{"formula": "tetragonal BaNi₂As₂", "xc": "DFT-PBEsol", "density of states within about 0.2 eV of the Fermi energy [states/eV per atom]": 0.760, "ħω_p (directional average) [eV]": 4.620, "free-carrier plasma energy in the ab plane [eV]": 5.124, "intraband plasma frequency ω_p (E ∥ c) [eV]": 3.395, "orientation-averaged ρλ product [10⁻¹⁶ Ω m²]": 11.07, "(ρλ)_ab [10⁻¹⁶ Ω m²]": 8.828, "experiment": "plasma energy 4.33 eV (single crystal, in the basal plane, 300 K, reflectance), plasma energy 4.33 eV (roughly, in the basal plane, from the sum rule up to 7,500 cm⁻¹, at 300 K, by optical reflectance, on a single crystal), plasma energy 4.67 eV (single crystal, in the basal plane, 300 K, reflectance)"}
{"formula": "Zr₂ON₂", "sg": "Pnma", "xc": "DFT-HSE06", "computed direct band gap [eV]": 0.73, "computed E_gap with SO coupling [eV]": 0.73, "computed E_g^dir (with SOC) [eV]": 0.73}
{"formula": "barium americium oxide (BaAmO₃)", "sg": "Imma", "xc": "DFT-r2SCAN", "N_v at 300 K [per cm³]": 5.6e+20, "energy separation to the next valence band of the same spin [eV]": 0.00, "ΔE to VB top of opposite spin [eV]": 1.61}
{"formula": "intermetallic ErCd₃", "sg": "Cmcm", "xc": "DFT-r2SCAN", "11 component of the elastic stiffness tensor in Voigt notation [GPa]": 78.8, "12 component of the elastic stiffness tensor in Voigt notation [GPa]": 54.6, "13 component of the elastic stiffness tensor in Voigt notation [GPa]": 52.0, "22 component of the elastic stiffness tensor in Voigt notation [GPa]": 104, "23 component of the elastic stiffness tensor in Voigt notation [GPa]": 34.3, "33 component of the elastic stiffness tensor in Voigt notation [GPa]": 128}
{"formula": "intermetallic La₃Cu₂Sn₂", "sg": "Immm", "xc": "DFT-r2SCAN", "remark": "metallic, and in good metals electrons carry most of the heat", "bulk modulus divided by modulus of rigidity": 2.38, "longitudinal sound velocity v_L [km/s]": 3.76, "v_t [km/s]": 1.95, "average acoustic velocity [km/s]": 2.18, "Debye temperature [K]": 215, "lower limit of lattice thermal conductivity [W m⁻¹ K⁻¹]": 0.47}
{"formula": "titanium cobalt germanide (TiCo₆Ge₆)", "sg": "P6/mmm", "case": "(112̄2) surface plane", "xc": "DFT-r2SCAN", "WF [eV]": 4.67}
{"formula": "Sr3Fe2O5", "sg": "Immm", "case": "at 600 K", "xc": "r²SCAN+U", "κ_L,a [W m⁻¹ K⁻¹]": 2.2, "κ_lat (b axis) [W m⁻¹ K⁻¹]": 3.5, "c-axis lattice thermal conductivity [W m⁻¹ K⁻¹]": 2.9}
{"formula": "dysprosium iron silicide (DyFe₄Si₂)", "sg": "Pnnm", "xc": "DFT-r2SCAN", "heat of formation [eV atom⁻¹]": -0.40}
{"formula": "lithium barium thorium sulfide (Li₂Ba₂ThS₅)", "sg": "C2/m", "xc": "r²SCAN+rVV10", "11 component of the elastic stiffness tensor in Voigt notation [GPa]": 67.4, "12 component of the elastic stiffness tensor in Voigt notation [GPa]": 34.9, "13 component of the elastic stiffness tensor in Voigt notation [GPa]": 27.7, "22 component of the elastic stiffness tensor in Voigt notation [GPa]": 105, "23 component of the elastic stiffness tensor in Voigt notation [GPa]": 28.9, "33 component of the elastic stiffness tensor in Voigt notation [GPa]": 60.6}
{"formula": "BeCN2", "sg": "I-4m2", "xc": "TASK", "TASK-calculated energy separation between the lowest direct gap and the fundamental gap [eV]": 0.55}
{"formula": "Sb₂SSeTe", "sg": "C2/m", "xc": "MACE-MPA-0+D3(BJ) (machine-learned potential)", "cell volume per atom [Å^3/atom]": 27.8}
{"formula": "rubidium bismuth indium sulfide (Rb₃Bi₂InS₆)", "sg": "C2/m", "xc": "r²SCAN+rVV10", "absolute value of eQV_zz/h at the indium nucleus [MHz]": 31.7, "frequency of the uppermost In NQR line [MHz]": 5.22}
{"formula": "Mg₈GaSb₇F₄₀", "sg": "P1", "xc": "DFT-HSE06", "computed band gap [eV]": 5.66}
{"formula": "vacancy-ordered double perovskite Rb₂SnCl₆", "case": "-2% [001] uniaxial strain", "xc": "RS-DDH", "computed band gap [eV]": 5.44, "experiment": "unstrained Rb2SnCl6 (Fm-3m): optical gap 4.42 eV (powder, diffuse reflectance)"}
{"formula": "SnTa(PO₄)₃", "sg": "R3c", "xc": "DFT-r2SCAN", "remark": "has imaginary modes; without LO-TO splitting", "maximum zone-center phonon frequency (no LO-TO splitting) [1/cm]": 1291}
{"formula": "pyrargyrite Ag₃SbS₃", "xc": "r²SCAN+rVV10", "EFG tensor eigenvalue V_zz for Ag [×10²¹ V/m²]": -15.7, "silver electric field gradient (EFG) asymmetry parameter": 0.66, "EFG tensor eigenvalue V_zz for Sb [×10²¹ V/m²]": -22.5, "antimony electric field gradient (EFG) asymmetry parameter": 0.00, "absolute value of eQV_zz/h at the antimony nucleus [MHz]": 296, "frequency of the uppermost Sb NQR line [MHz]": 88.8}